| compound | space group | case | experiment | method | remark | result |
|---|---|---|---|---|---|---|
| NaCaLuH6 | P-6 | neutral Ca on the Lu site (CaLu), simulation box of 54 atoms | - | DFT-r2SCAN | - | computed widest gap near the Fermi level 3.645 eV; computed gap between filled and empty levels 0.000 eV |
| MgGa2HfO6 | R3 | - | - | TPSS | - | computed widest gap near the Fermi level 3.810 eV; computed gap between filled and empty levels 3.810 eV |
| smirnite (Bi2TeO5) | - | P incorporated on the Bi sublattice (PBi) (3-fold site), 1 out of 8 | undoped Bi2TeO5 (Aem2): band gap = 3.21 eV | r2SCAN+D3(BJ) | - | computed widest gap near the Fermi level 1.734 eV; computed gap between filled and empty levels 1.734 eV |
| YGaAl6N8 | P-42m | Sc substituting for Y, 1 in 4 | - | DFT-HSE06 | - | computed widest gap near the Fermi level 3.913 eV; computed gap between filled and empty levels 3.913 eV |
| orthorhombic Ba2SiO4 | Pnma | Fe substituting for Si, 1 in 4 | - | DFT-HSE06 | - | computed widest gap near the Fermi level 2.280 eV; computed gap between filled and empty levels 2.280 eV; net spin moment of the cell 4 μB; largest spin moment on one atom 3.045 μB |
| Cd5SeTe4 | Cm | - | Cd5SeTe4 (alloy, F-43m): band gap = 1.43 eV (photoluminescence) | PBEsol+D3(BJ) | - | computed widest gap near the Fermi level 0.500 eV; computed gap between filled and empty levels 0.500 eV |
| HgZnSe2 | I-42d | Bi substituting for Hg, 1 in 10 | - | optB88-vdW | - | computed widest gap near the Fermi level 0.407 eV; computed gap between filled and empty levels 0.000 eV |
| Ga2Al2PAs3 | Cm | neutral Ga vacancy (site 3 of 3), 32-atom cell | - | DFT-HSE06 | doubtful: the moment doesn't fit the electron count, so bands are partly filled on this k-mesh | computed widest gap near the Fermi level 1.185 eV; computed gap between filled and empty levels 0.000 eV; net spin moment of the cell 2 μB; largest spin moment on one atom 0.405 μB |
| SrTe3 | P-421m | Br incorporated on the Te sublattice (BrTe) (4-fold site), 1 out of 24 | - | DFT-PBEsol | - | computed widest gap near the Fermi level 0.530 eV; computed gap between filled and empty levels 0.000 eV |
| K4AgAuP2 | C2/m | - | - | r2SCAN+D3(BJ) | - | computed widest gap near the Fermi level 1.292 eV; computed gap between filled and empty levels 1.292 eV |
| Mg2ZnAs2 | P3m1 | - | - | DD-RSH-CAM | - | computed widest gap near the Fermi level 1.057 eV; computed gap between filled and empty levels 1.057 eV |
| two-layer pseudowollastonite (calcium metasilicate) | C2/c | Nb incorporated on the Si sublattice (NbSi) (site 1 of 2), 1 out of 6 | - | DFT-HSE06 | - | computed widest gap near the Fermi level 3.417 eV; computed gap between filled and empty levels 2.461 eV; net spin moment of the cell 1 μB |
| Al5P2Sb3 | R3m | neutral Sb vacancy (VSb) (site 1 of 3), simulation box of 70 atoms | - | SCAN+rVV10 | doubtful: the moment doesn't fit the electron count, so bands are partly filled on this k-mesh | computed widest gap near the Fermi level 0.445 eV; computed gap between filled and empty levels 0.000 eV |